Calculated properties

- MgCdTe2 (space group #160), Sb-for-Mg substitution (SbMg), under -2% of biaxial strain in the (0001) plane ({111} on the underlying cubic axes), 1 in 7: DFT (PBE) theoretical widest gap in the density of states around EF 1.160 eV, theoretical occupied-unoccupied gap 0.000 eV
- gamma-P3N5 (space group #44): phonons at Γ and the response to a field (r²SCAN) static dielectric constant used in AMSET 9.6, effective polar-mode energy Epo 106 meV
- Lu2NiIr (space group #225): DFT (PBEsol) formation energy from the elements -0.70 eV per atom
- FeSi (space group #221): r²SCAN+rVV10 total magnetic moment per atom 0.00 Bohr magnetons per atom [experiment: FeSi (phase not stated): saturation moment per atom 0.1 μB (5 K, disordered alloy, per Fe atom, magnetisation measurements)]
- Ta3TiC4 (space group P4/mmm): PET-OMAD-S (machine-learned potential) shear modulus (VRH average) 167.3 GPa, Hill-averaged Young's modulus 422.1 GPa, elastic stiffness c11 508.1 GPa, elastic stiffness c12 257.4 GPa, elastic stiffness c13 121.4 GPa, elastic stiffness c33 637.0 GPa
- zinc-blende InP (space group #216), -1.5% uniaxial strain along [111], other dimensions held: GW (G0W0 from PBE) theoretical E_gap 1.32 eV [experiment: unstrained InP (sphalerite, F-43m): band gap 1.35 eV (at Γ)]
- chalcopyrite CuInS2 (space group #122): r²SCANh V/N 21.2 Å3/atom [experiment: volume 21.04 Å³/atom (diffraction)]
- TmPt2Sn (space group P63/mmc): DFT (PBE) B0 133 GPa
- Na2AuAs (space group #63): r²SCAN, Reuss's bound at 300 K r2SCAN Reuss-averaged bulk modulus at 300 K 29 GPa
- KMnO4 (space group #62): DFT (r2SCAN) density ρ 2.79 g/cm3, E_coh per atom 4.13 eV per atom [experiment: density 2.7 g/cm³ (given as specific gravity), cohesive energy 2203.8 kJ/mol (enthalpy of atomisation at 298 K)]
- VO (space group #221), on the lattice of NbO: DFT (PBEsol) lowest zone-centre optic mode frequency (negative when imaginary) -84.80 cm⁻¹
- PtCoNi2Ge2Si2 (space group #6): DFT (PBE) formation energy from the elements -0.42 eV per atom
- BeCdSeTe (space group #25): HSE06@PBE theoretical E_gap 1.80 eV
- TlHg3O2F3 (space group #8): hybrid DFT (HSE06) theoretical E_gap 2.73 eV
- ScPd6Al (space group Fm-3m): DFT (r2SCAN) V/N 15.1 Å3/atom
- SnGeF4 (space group #4), isolated sheet, 2 layers: HSEsol theoretical E_gap 4.85 eV
- Ca2GeAsN2 (space group #99), wavelength: 633, thickness: 20: DFT (r2SCAN) lowest plasma energy Ep over electric-field directions 1.09 eV, R at 633 nm 60 %, negative of the ratio of the real to the imaginary part of the permittivity at 633 nm 0.79, color coordinate L* 81, a* value -1, colour coordinate b* 8
- HfSnS4, sheet: DFT (r2SCAN) E_vac − E_CBM 6.28 eV
- TlGa(SeO4)2 (space group #150): DFT (r2SCAN) V/N 15.5 Å3/atom
- MoAu3 (space group #225): MACE-MPA-0 (machine-learned potential) (remark: not the ground state; doubtful: the cell and its end members may not have kept one structure) ΔH_mix from the Im-3m end members Mo and Au 347.6 meV per atom
- La5As2O10(N3) (space group #12): r²SCAN+rVV10 (remark: without LO-TO splitting) top zone-centre optical mode 2166 cm⁻¹
- ScPtHg (space group #216): DFT (r2SCAN) B0 106 GPa
- ScAu4 (space group I4/m), element: Au: PBEsol, harmonic DFT-PBEsol per-axis ⟨u²⟩^(1/2) of Au at T = 298 K 0.081 Å
- Li2HgBr4 (space group #31): DFT (PBEsol) density ρ 4.45 g/cm3